| Crystal | Space group | System | experiment | Theory | Remark | Result |
|---|---|---|---|---|---|---|
| SrPb3S4 | Cmmm | Sb substituting for S (next to 5 Pb and 1 Sr), 1 in 16 | - | HSE06 hybrid DFT | doubtful | M_tot per cell 0.500 μ_B; largest on-site spin moment 0.199 μ_B |
| RhZnF5 | C2/c | oxygen-on-fluorine substitution, Wyckoff position 4e (0, 0.12, 0.25), at the chemical potential limit most favorable to the defect | - | r²SCAN with HSE06 band edges | further charges may be stable | defect formation energy ΔH_D,q (q = 0, E_F = E_V) -0.08 eV; defect formation energy ΔH_D,q (q = -1, E_F = E_V) 2.32 eV |
| Ge2Te3 | P-31m | (0001) face, outermost layer 3 Te, subsurface Ge | - | r²SCAN+rVV10 | - | γ_surf 0.18 J/m² |
| RhFe3Hf4 | Pmmm | - | - | r2SCAN meta-GGA | - | incompressibility 165 GPa |
| AlPO4 | Ima2 | - | - | r2SCAN meta-GGA | - | valence-band separation E_v1 − E_v2 0.00 eV |
| Ruddlesden-Popper Ti2Ca3O7 | - | nickel-on-titanium substitution | - | r²SCAN with HSE06 band edges | - | (−1/−2) defect level above the top of the valence band 2.20 eV; (−1/−2) defect level below the bottom of the conduction band 1.86 eV |
| InGa2As3 | Cc | Mg on In's site, in the growth that favours it most | - | r²SCAN+rVV10 with HSE06 band edges | - | defect formation energy ΔH_D,q (q = 0, E_F = E_V) 0.85 eV; defect formation energy ΔH_D,q (q = -1, E_F = E_V) 0.87 eV |
| La3Se4 | I-43d | - | formation enthalpy = -1340 kJ/mol, or -1.984 eV/atom (298 K) | revPBE | - | ΔH_f -1.95 eV atom⁻¹ |